Computed values

* Ag<sub>3</sub>AsS<sub>3</sub> (space group R3c, rhombohedral): HSE06 calculated least direct gap 2.48 eV; vs expt.: smallest direct gap 2.17 eV (optical absorption)
* SrCuScSe<sub>3</sub> (space group Cmcm, orthorhombic): HSE06 calculated least direct gap 1.84 eV, density 5.26 g/cm³, energy above competing phases -33 meV/atom
* LiMgVO<sub>4</sub> (space group Cmcm, orthorhombic): r2SCAN calculated least direct gap 3.96 eV; vs expt.: band gap 3.43 eV (powder, UV-Vis diffuse reflectance)
* Rb2ThF6 (space group P-62m): HSE06 calculated least direct gap 8.74 eV, density 5.40 g/cm³, energy above competing phases -20 meV/atom
* Li<sub>3</sub>Cr<sub>2</sub>O<sub>5</sub> (space group P1, triclinic): r2SCAN+U calculated least direct gap 0.35 eV
* NaOH·H2O (space group Pc): HSE06 calculated least direct gap 6.10 eV
* Na2HPO4 (space group Pmn21): HSE06 calculated least direct gap 6.23 eV
* KNaNi<sub>2</sub>F<sub>6</sub> (space group R32, rhombohedral): HSE06 calculated least direct gap 6.28 eV
* MgMnVTe3 (space group R3m): r2SCAN+rVV10 calculated least direct gap 1.08 eV
* K<sub>3</sub>TaSe<sub>4</sub> (space group I-43m, cubic): HSE06 calculated least direct gap 2.87 eV, density 3.83 g/cm³
* MgSb<sub>2</sub>Te<sub>4</sub> (space group R-3m, rhombohedral): rev-vdW-DF2 calculated least direct gap 0.22 eV
* Li<sub>2</sub>ZrN<sub>2</sub> (space group P-3m1, trigonal): r2SCAN+rVV10 calculated least direct gap 2.79 eV